Computed values

As measured, Bi2O3 (P-421c) has a band gap of 2.58 eV (β, tetragonal). HSE06 predicts that tetragonal bismuth oxide (P-42_1c) has a calculated minimum direct band gap of 2.634 eV. r²SCAN gives Sc6Cu2Al (Immm) an intraband plasma frequency of 1.49 eV, an RMS Fermi velocity of 1.51 ×10⁵ m/s, an electrical resistivity times electron MFP of 37.7 ×10⁻¹⁶ Ω m², a lowest Drude plasma frequency of 1.34 eV, a ħω_p (max) of 1.73 eV and a ρ0λ along the best axis of 29.3 ×10⁻¹⁶ Ω m². r²SCAN predicts that Ba2SrPt (Pnna) has a Fermi-level DOS projected onto Ba 5d orbitals (per eV per Ba atom) of 0.43, a Fermi-level DOS projected onto Sr 4d orbitals (per eV per Sr atom) of 0.31 and a Fermi-level DOS projected onto Pt 5d orbitals (per eV per Pt atom) of 0.025. r2SCAN+rVV10 with HSE06 band edges gives a vacant cadmium site in rhombohedral CdInPS (R3m) (growth conditions giving the lowest defect formation energy) a defect formation energy at the valence band maximum (q = -1) of 3.01 eV and a defect formation energy at the valence band maximum (q = -2) of 3.99 eV. r2SCAN shifted to the HSE06 gap predicts that orthorhombic Th2S5 (Pbcn) has a direct-transition absorption onset at α = 1 × 10⁴ cm⁻¹ of 2.78 eV, a calculated E_onset − Eg of 0.04 eV, a direct-transition absorption onset at α = 10 × 10⁴ cm⁻¹ of 2.81 eV, a coefficient of direct absorption for 589 nm light of 0.00 per μm and an ideal PCE at 0.5 μm absorber thickness (direct transitions only) of 7.2 %. r²SCAN gives the monoclinic Sb3AsO6(110) surface (P2_1) (remark: perhaps lowered by a distortion) a surface energy γ of 0.36 J/m2. HSE06 gives BaPdAlGa (R3m) a Debye characteristic temperature from elastic data of 226.8 K. r2SCAN+rVV10 shifted to the HSE06 gap gives cubic CsRbBrCl (F-43m) a n∞ of 1.70, an optical dielectric constant of 2.88, a refractive index at a wavelength of 589 nm of 1.72, a V-number of 43, a direct-transition absorption onset at α = 1 × 10⁴ cm⁻¹ of 6.08 eV and a calculated E_onset − Eg of 0.04 eV. r2SCAN+rVV10 predicts that GaAs(110) on a CuGaO2(01-12) substrate has a work of separation of 0.553 J/m2, a minimum atom–atom distance between film and substrate of 2.05 angstrom and an interfacial dipole shift of 0.172 eV. r²SCAN predicts that tetragonal MgCrRh6 (P4/mmm) has a DOS(EF) of 1.00 per eV per atom. HSE06 gives InTaF6 (Fm-3m) a calculated band gap Eg of 4.89 eV. r²SCAN gives the monoclinic BaNb2N4(010) surface (Cc) (top layer N, then Nb) an unoccupied surface-state position below the conduction band edge of 0.51 eV and an isotropic surface stress f (tensile positive) of 0.2 N/m. HSE06 gives rhombohedral Na3Sc3VO8 (R-3m) a calculated band gap Eg of 2.97 eV. r²SCAN predicts that monoclinic V3RhC (C2/m) has a mean net atomic charge of V from Bader analysis of 1.08 e, a mean net atomic charge of Rh from Bader analysis of -1.29 e and a mean net atomic charge of C from Bader analysis of -1.94 e. r2SCAN+U gives SrCo2(AsO4)2 (P-1) a mh* along b of 44 m₀. r²SCAN predicts that Y6AgIn2 (P42/mnm) has a spontaneous magnetization of 0.062 T. r²SCAN gives cubic Ca3Cu4Zn4 (I-43m) a C_abs/V of a small sphere in water (400–700 nm) of 29 μm²/μm³ and a C_abs/V of a small sphere in water (700–1350 nm) of 3.2 μm²/μm³. r2SCAN+rVV10 gives CrSeBr (P3m1) a fully spin-polarised energy range at the top of the valence band of 0.41 eV and an energy separation between the spin-up and spin-down conduction band minima of 0.73 eV. HSE06 gives monoclinic TlCrGeSe3 (P2_1/m) a calculated direct gap Eg^dir of 0.75 eV. Experiment gives SbSI (Pnma) a = 8.49, b = 4.16, c = 10.1 Å (diffraction, on the paper's own axes). vdW-DF3-opt2 gives paraelectric antimony sulfoiodide a unit-cell parameter a of 8.512 angstrom, a cell parameter along the b axis of 4.083 angstrom and a lattice parameter c of 10.179 angstrom. r2SCAN+rVV10 gives triclinic BiAuS2 (P1) a first-neighbor distance r(Au–S) of 2.28 angstrom and a first-neighbor distance r(Bi–S) of 2.60 angstrom. PBEsol gives hexagonal ZrAuAg4 (P6/mmm) (using the ZrAuZn4 cell parameters) a lowest zone-centre optic mode frequency (negative when imaginary) of -90.71 cm-1. r²SCAN predicts that the (001) surface of TbIr2Si2 (I4/mmm) (ending in half a plane of Tb over Si) has an isotropic surface stress f (tensile positive) of 0.8 N/m. r²SCAN predicts that monoclinic KCrGeS3 (P2_1/m) has a per-atom electron population of the occupied K(3p) states of 6.0, a centroid of the occupied K 3p PDOS (E_VBM = 0) of -14.78 eV, a per-atom electron population of the occupied Cr(3d) states of 4.7, a centroid of the occupied Cr 3d PDOS (E_VBM = 0) of -2.73 eV, a per-atom electron population of the occupied Ge(4s) states of 1.6 and a centroid of the occupied Ge 4s PDOS (E_VBM = 0) of -7.93 eV. HSE06 predicts that orthorhombic Ce3YN4 (Cmmm) has a maximum absolute local magnetic moment on Ce (atomic-sphere integration) of 0.89 μB. r2SCAN+rVV10 predicts that monoclinic molybdenum trioxide (P2_1/c) has a total magnetic moment per atom of 0.00 μ_B/atom. r²SCAN gives orthorhombic Y5Ge4 (Cmce) a largest phonon frequency in the Brillouin zone of 195 cm-1, a DOS-weighted average phonon frequency ωav of 137 cm-1, a Debye temperature from the mean lattice vibrational frequency of 262 K, a maximum phonon gap of 0 cm-1, a zero-point vibrational energy of 25.4 meV atom⁻¹ and a cv at 298 K of 0.294 J g⁻¹ K⁻¹. r²SCAN predicts that hexagonal Fe6ZnGe6 (P6/mmm) has a first-neighbor distance r(Fe–Ge) of 2.49 angstrom and a first-neighbor distance r(Zn–Ge) of 2.64 angstrom. PBEsol predicts that orthorhombic cobalt monoboride (Pnma) has a K0 of 331 GPa. r²SCAN gives rhombohedral C6H18Cr2N12 (R-3) (under uniaxial strain of +0.8% in the [1-100] direction) a maximum atom-resolved spin moment of 2.699 μB. HSE06 gives tetragonal PdCuAl2 (P4/mmm) a lowest zone-centre optic mode frequency (negative when imaginary) of 74.96 cm-1. HSE06 + spin-orbit coupling predicts that conduction-band electrons in monoclinic Ba3SrCa2Te6 (C2/m) has a maximum PF/τ at room temperature of 10 ×10¹⁰ W/(m K² s), a maximum PF/τ at 600 K of 27 ×10¹⁰ W/(m K² s) and a maximum PF/τ at 900 K of 46 ×10¹⁰ W/(m K² s).